First-principles data

With r²SCAN, we obtain for Ti4TaN5 in R3m a density of 7.54 g/cm³, an energy above competing phases of 18 meV/atom, a cohesive energy of 6.87 eV/atom and a states at Fermi level of 0.35 per eV per atom.
Calculations on BaCeCuS4 in P2_1/m with r²SCAN yield an interband ε2 (3 eV) of 2.2 and an interband ε2 (5 eV) of 5.7.
With r2SCAN+U, we obtain for LuV2O6 in P-1 a bulk over shear modulus of 1.63, a longitudinal sound speed of 5.83 km/s, a transverse sound speed of 3.39 km/s, a mean sound speed of 3.76 km/s, a Debye temperature of 494 K and a minimum lattice thermal conductivity of 1.4 W/(m K).
Calculations on MgNi3(P2O7)2 in P2_1/c with HSE06 yield a sizes of the largest moments within atomic spheres (Ni) of 1.74 μB.
With r2SCAN0, we obtain for neutral Te_Se (next to 1 Mg and 3 Zn) in ordered Mg0.25Zn0.75Se0.75Te0.25 in P3m1 (calculated in a cell of 32 atoms) a calculated widest gap near the Fermi level of 2.595 eV and a calculated gap between filled and empty levels of 2.595 eV.
Calculations on V2CP MAX phase with r²SCAN yield an interband ε2 (3 eV) of 11 and an interband ε2 (5 eV) of 12.
With r2SCAN+rVV10, we obtain for CoSi2(111) (Fm-3m)/SnSe(100) (Pnma) a shortest distance across of 2.63 Å and an interface dipole of 0.82 eV.
Calculations on Li3Ca2OsO6 in C2/m with r²SCAN yield a sizes of spin moments (with spin-orbit coupling, Os) of 1.37 μB.
Calculations on ordered LiIn0.5Al0.5Se0.75S1.25 in P1 ((100) plane strained biaxially by +1%) with HSE06 yield a calculated band gap of 3.6 eV.
Calculations on a nanosheet of MgAl2Se4 in R-3m (number of layers: 1) with LDA yield a cleavage energy of 0.1 J/m2.
With r2SCAN+rVV10, we obtain for Ba3SrIr in Cc an elastic constant (C44) of 8.4 GPa, an elastic constant (C55) of 8.3 GPa, an elastic constant (C66) of 4.2 GPa, an elastic constant (C15) of 2.1 GPa, an elastic constant (C25) of 0.7 GPa and an elastic constant (C35) of 2.6 GPa.
Calculations on Th2As3S in Pmma with r2SCAN+rVV10 yield a ratio of the second-greatest to the greatest of the three principal plasma energies of 0.82, a share of sunlight that a flat surface absorbs of 51 %, a transmittance of daylight through a film 10 nm thick of 44 %, a plasmonic quality −ε1/ε2 at 633 nm of 0.00, a reflectance at 633 nm of 35 % and a contrast of the reflectance between polarisations at 633 nm of 8 points.
With r²SCAN, we obtain for Zn4B6O13 in I-43m (remark: signs depend on the cell's orientation) an electrons' part of the Pockels coefficient (r41) of -0.35 pm/V.
With r²SCAN, we obtain for the (100) facet of K2CdSnS4 in C2 (film 14.2 angstroms in thickness) a surface ionization energy of 6.0 eV.
With r2SCAN with HSE06's shift, we obtain for Ge–Sb–Te glass (24 at.% Ge, 40 at.% Sb and 36 at.% Te) (remark: a learned potential made the glass) a refractive index at 1550 nm of 5.725.
Calculations on MgNi3Zn2 in P4/mmm with r²SCAN yield a states at the Fermi level of 0.29 per eV per atom.
Calculations on ScMn10Si2 in Cmcm with r²SCAN yield a net magnetic moment of 0.1 μB/atom.
Calculations on ordered Ga0.6In0.4Bi in I-4m2 ((100) plane strained biaxially by +0.8%) with HSE06 yield a density of states within about 0.2 eV of the Fermi level of 0.043 states/eV per atom, an energy relative to the unstrained cell of 1.066 meV/atom and a mean in-plane stress, positive in tension of 0.600 GPa.
With r2SCAN+rVV10, we obtain for the (10-11) facet of Hf2TeO6 in P-31m (remark: perhaps lowered by a distortion) a surface energy of 0.7 J/m2.
With r²SCAN, we obtain for the (110) surface of SrHfPd2 in P4/mmm (7.2 Å film) a calculated band gap of 0.0 eV.
Calculations on SrGa2S4 in Fddd (r2SCAN-optimized structure) with HSE06 yield a calculated band gap of 4.0 eV. In experiments on it, the band gap is 3.93 eV (orthorhombic layered, powder, UV-vis-NIR diffuse reflectance).
With r²SCAN, we obtain for SrYCu10 in Pmmm a formation energy of -0.1 eV/atom.
Calculations on Si_V in dreyerite (BiVO4) with r2SCAN with HSE06 band edges (remark: further charges may be stable) yield a zero phonon line (electron capture at charge 0) of 3.36 eV, a relaxation energy (electron capture at charge 0) of 1.37 eV, a mean phonon energy (electron capture at charge 0) of 55 meV, a lower bound on the Huang Rhys factor (electron capture at charge 0) of 24.8, a classical barrier to nonradiative capture (electron capture at charge 0) of 0.72 eV and an emission peak if radiative (electron capture at charge 0) of 1.99 eV.
Calculations on ordered In0.5Ga0.5S0.25Te0.5Se0.25 in Pm with rVV10 yield a volume of 30 Å³/atom.
With MS-PBEl, we obtain for MnCu in P4/mmm (using the MnPd cell parameters) a net magnetic moment of 0.0 μB/atom.
Calculations on Hf2V7C6 in P1 with PET-OMAD-S (machine-learned potential) yield a lowest optical phonon at the zone centre (negative if imaginary) of 127.6 cm⁻¹.
Calculations on R-3m KBiS2(10-14) on P63/mmc WSe2(0001) with r2SCAN+rVV10 with HSE06 band edges yield a valence offset (film less substrate) of -0.101 eV.
Calculations on MgSc2Se4 in I-42d with r²SCAN yield an energy above hull of 72 meV/atom, a cohesive energy of 4.60 eV/atom and a density of 4.30 g/cm³.
With r2SCAN+U, we obtain for Ag2NiMnO4 in P2/m an elastic constant (C11) of 227 GPa, an elastic constant (C12) of 78.7 GPa, an elastic constant (C13) of 97.7 GPa, an elastic constant (C22) of 244 GPa, an elastic constant (C23) of 93.6 GPa and an elastic constant (C33) of 423 GPa.
Calculations on TlCuHfTe2Se in Cmcm with r2SCAN+rVV10 yield an energy above hull of 5 meV/atom, a cohesive energy of 4.23 eV/atom, a density of 8.34 g/cm³ and a formation energy with spin-orbit coupling of -0.719 eV/atom.
With HSE06, we obtain for CaInPd2 in P4/mmm a volume of 19 Å³/atom.
Calculations on the Y5Si3/Si(111) interface, with interfacial Sb with r2SCAN with HSE06 band edges (remark: this method failed its lab check) yield an electron barrier of 0.31 eV and a hole barrier of 0.81 eV.